| compound | symmetry | case | functional | volume [Å³/atom] | experiment |
|---|---|---|---|---|---|
| InSn2Bi | R3m | - | r2SCAN+rVV10 | 30.4 | - |
| monoclinic Ag$_{3}$Zn$_{7}$ | C2/m | - | r2SCAN | 14.9 | - |
| Rb2Ni2CoS4 | Fmmm | - | r2SCAN | 22.4 | - |
| tetragonal Ag$_{5}$Sc$_{4}$Zr | P4/mmm | - | r2SCAN | 20.0 | - |
| baddeleyite-type TiO2 | P21/c | - | r2SCAN+rVV10 | 9.6 | volume 8.68 Å³/atom (diffraction) |
| CaLiAl | P-62m | - | r2SCAN | 25.6 | - |
| Ti2BiSbAs2 | Cm | - | PBEsol | 19.3 | - |
| orthorhombic Al$_{6}$TaV | Cmmm | +1% biaxial strain in the (010) plane | r2SCAN | 15.3 | - |
| alpha-quartz-type gallium(III) arsenate | P3$_{1}$21 | - | vdW-DF-cx | 13.7 | volume 13.63 Å³/atom (293 K, diffraction) |
| tetragonal AISe | - | +1% biaxial strain in the (110) plane | HSE06 | 28.6 | unstrained AgInSe2 (I-42d): volume 27.27 Å³/atom (diffraction) |
| Sr2Ag2HfSe5 | C2/m | - | HSE06 | 25.4 | - |
| Ti4Ni15Zn | P4/mmm | - | r2SCAN | 11.3 | - |